Simulation summary

SevenNet-l3i5 (machine-learned potential) run on LuAsO3 in R-3c (remark: doubtful: the cell is unstable against strain in DFT) finished: elastic stiffness c11 = 142.6 GPa, elastic stiffness c12 = 187.9 GPa, elastic stiffness c13 = 82.36 GPa, elastic stiffness c33 = 105.8 GPa, elastic stiffness c44 = 47.94 GPa
SevenNet-l3i5+D3(BJ) (machine-learned potential) run on paraelectric SbSI in Pnma, #62, +1.2% uniaxial strain along [010] finished: V/N = 29.0 Å³/atom; vs measured: unstrained SbSI (Pnma): volume 29.73 Å³/atom (diffraction)
DFT (PBEsol) run on ScInN2 in R3m, +1.5% uniaxial strain along [11-20] finished: average transverse strain = -0.531 %
r²SCAN+rVV10 run on PbMgSe2 in P3m1, #156 finished: static dielectric constant κ = 15.3
DFT (r2SCAN) run on PdSnF8 in C2/m finished: heat of formation = -1.94 eV per atom
r²SCAN+rVV10 run on RbAu in Pm-3m finished: V/N = 32.7 Å³/atom; vs measured: volume 34.64 Å³/atom (diffraction)
PET-OMAD-S (machine-learned potential) run on zinc-blende GaP in F-43m, #216, -2.4% biaxial strain in the (001) plane finished: strain energy = 9.332 meV/atom, average in-plane stress (tensile positive) = -3.162 GPa
G₀W₀@r²SCAN run on P4O6 in P21/m, gap: G0W0 finished: calculated smallest direct gap from G₀W₀, neglecting the electron–hole interaction = 6.40 eV
DFT (r2SCAN) run on Ca5Lu4O11 in C2/m, #12 finished: ρ_calc = 6.59 g cm⁻³, E_compound − E_competing phases = 40 meV/atom, energy of cohesion = 6.45 eV per atom
DFT (r2SCAN) run on MgNiSn in F-43m, #216 finished: modulus of rigidity = 42 GPa, elastic modulus = 109 GPa
r²SCAN, of the electrons alone, at long wavelengths run on Na4TeO5 in P-1, #2 finished: refraction index = 1.692, Δn = 0.081
hybrid DFT (HSE06) run on CsPb2Ta3O10 in P4/mmm, #123 finished: calculated smallest direct gap = 4.16 eV, calculated band gap with SOC = 3.17 eV, ρ_calc = 8.54 g cm⁻³, E_compound − E_competing phases = 28 meV/atom
DFT (r2SCAN) run on NaBa3CoVO8 in P3m1 finished: heat of formation = -2.56 eV per atom
revPBE run on Heusler AuCuZn2 in Fm-3m finished: wavenumber of the lowest-lying optical phonon at the Brillouin zone centre (negative if imaginary) = 113.8 cm⁻¹
DFT (r2SCAN) run on CeCr2B6 in Immm, #71 finished: ρ_calc = 6.19 g cm⁻³, E_compound − E_competing phases = -26 meV/atom, energy of cohesion = 5.93 eV per atom, D(EF) = 0.32 per eV per atom
PET-OMat-S (machine-learned potential) run on FePt3Ni2 in Pmmm, #47, +0.5% biaxial strain in the (001) plane finished: strain energy = 0.758 meV/atom, average in-plane stress (tensile positive) = 1.784 GPa
r²SCAN+rVV10 run on PdPtAgH in P3m1 finished: magnetic moment per atom = 0.00 μ_B/atom
DFT (r2SCAN) run on Na5Au3 in I4/mcm, #140 finished: ρ_calc = 6.36 g cm⁻³, energy of cohesion = 2.24 eV per atom, D(EF) = 0.29 per eV per atom
PBE+D3 run on Sn2SSe3 in Pm, sheet, 3 layers finished: cleaving energy = 0.35 J/m²
AM05 run on K8TiPbO8 in P1, #1 finished: calculated band gap Eg = 1.83 eV
DFT (PBE) run on C15 LaPt2 in Fd-3m finished: average DOS within approximately ±0.2 eV of the Fermi level = 0.384 states/eV per atom
DFT (r2SCAN) run on B2 CoAl (remark: without LO-TO splitting) finished: highest-frequency Γ mode without LO–TO splitting = 350 cm⁻¹
DFT (r2SCAN) run on EuHgSn in P63mc finished: magnetic moment per atom = 2.34 μ_B/atom
r²SCAN+rVV10 run on TmAgTe2 in P6_3mc, #186 finished: ρ_calc = 7.18 g cm⁻³, E_compound − E_competing phases = 39 meV/atom; vs measured: TmAgTe2 (trigonal, CuScS2 type, P3m1): density 7.93 g/cm³ (X-ray)